| Formula | Symmetry | Case | Functional | Cell volume per atom [Å3/atom] | experiment |
|---|---|---|---|---|---|
| monoclinic Sr₃AgGa₃ | C2/m, #12 | - | r²SCAN | 29 | - |
| strontiofluorite (strontium difluoride) | - | - | revTPSS | 16 | volume = 16.26 Å³/atom (diffraction) |
| rhombohedral YOI (yttrium oxide iodide) | R3̄m, #166 | - | LDA | 22 | - |
| Ba3Sr2Ti5O15 | C2/m | - | GGA-PBEsol | 12 | - |
| trigonal Ta₂NbSe₄S₂ | P3m1, #156 | - | r2SCAN+rVV10 | 22 | - |
| Li2InAlSeS3 | P1 | -1.6% biaxial strain in the (001) plane | GGA-PBEsol | 21 | - |
| tetragonal Hf₃FePt₁₂ | P4/mmm, #123 | - | r²SCAN | 16 | - |
| monoclinic Be₂Pb₂PAs₃ | C2, #5 | - | r²SCAN | 23 | - |
| hexagonal Pt₃In₂ | P6₃/mmc, #194 | - | r²SCAN | 19 | - |
| Ti3MgN2 | P63/mmc | - | r2SCAN+D3(BJ) | 13 | - |
| monoclinic Mg₄₈Si₃₄O₈₅(OH)₆₂ | Pm, #6 | - | BLYP | 11 | - |
| monoclinic C₁₃H₁₀N₄O₅ | C2, #5 | at 1.5 GPa | rVV10 | 9 | C13H10N4O5 (C2) at ambient pressure: volume = 9.89 Å³/atom (120 K, diffraction) |
| monoclinic LiPdCrO₄ | P2/m, #10 | - | r2SCAN+U | 11 | - |
| Ce2GeCl2 | P-3m1 | at 6 GPa | r2SCAN+D3(BJ) | 24 | - |
| triclinic KBaP₃O₉·3H₂O | P1̄, #2 | - | r2SCAN0 | 12 | - |
| monoclinic La₂BiO₅ | P2₁/c, #14 | - | r²SCAN | 16 | - |
| LuMnO3 | P63cm | - | HSE | 12 | volume = 12.04 Å³/atom (diffraction) |
| rhombohedral K₃Bi₃HfSe₈ | R3̄m, #166 | - | r2SCAN+rVV10 | 31 | - |
| spinel Y₂CdS₄ | - | - | r2SCANh | 25 | - |
| rhombohedral La₂Ge₂Se | R3̄m, #166 | at 2 GPa | HSE | 25 | - |
| orthorhombic Sc₃Fe₂Si₃ | Cmcm, #63 | - | r²SCAN | 16 | - |
| tetragonal Ni₃Al₂ | P4/mbm, #127 | at 6 GPa | mBEEF | 11 | - |
| rhombohedral YInS₃ | R3c, #161 | - | GGA-PBEsol | 23 | - |
| rhombohedral Li₃Sc₅Te₈ | R3̄m, #166 | - | r²SCAN | 26 | - |
| Zr8Ni3Ge | P422 | - | GGA-PBEsol | 18 | - |
| tetragonal Ba₂TiRuO₆ | P4/mmm, #123 | - | r²SCAN | 13 | - |
| Sc2HfN | P3m1 | - | r²SCAN | 17 | - |
| VW4Ge3 | I4/mcm | +1.5% biaxial strain in the (001) plane | SevenNet-0 (machine-learned potential) | 15 | - |
| hexagonal Lu₃RuGa₂Zn₃ | P6̄2m, #189 | - | SOGGA | 18 | - |
| monoclinic CuAuBr₄ | C2/c, #15 | - | r2SCAN+rVV10 | 27 | - |
| tetragonal K₂ReCl₂F₄ | P4₂/mnm, #136 | - | r²SCAN | 22 | - |
| tetragonal Mg₅S₄Te | I4̄m2, #119 | - | MACE-MPA-0 (machine-learned potential) | 25 | - |